DFT results

C₁₂H₁₈Br₂N₂O₂ [P1̄] by r2SCAN+rVV10 => volume 10.1 Å³ per atom
NaV2O4 [Cmcm] by r2SCAN => volume 9.9 Å³ per atom [experimental value: NaV2O4 (C2/c): volume = 11.58 Å³/atom (293 K, diffraction)]
MoAl5 [R32] by HSE06 => volume 15.2 Å³ per atom [experimental value: MoAl5 (R-3c): volume = 15.47 Å³/atom (diffraction)]
TaMo₅ [Cmmm], (001) biaxial strain, ε = +1% by PET-OMAD-S (machine-learned potential) => volume 15.8 Å³ per atom
Ba₂SeF₂ [I4/mmm] by r2SCAN+rVV10 => volume 24.0 Å³ per atom
Ti₃TaTl₂C₂ [P3m1], at 1.5 gigapascals by HSE06 => volume 15.0 Å³ per atom
Fe₂Co [I4/mmm] by MACE-MPA-0 (machine-learned potential) => volume 11.7 Å³ per atom
Y₃Rh₂ [P4/mbm] by r2SCAN => volume 22.8 Å³ per atom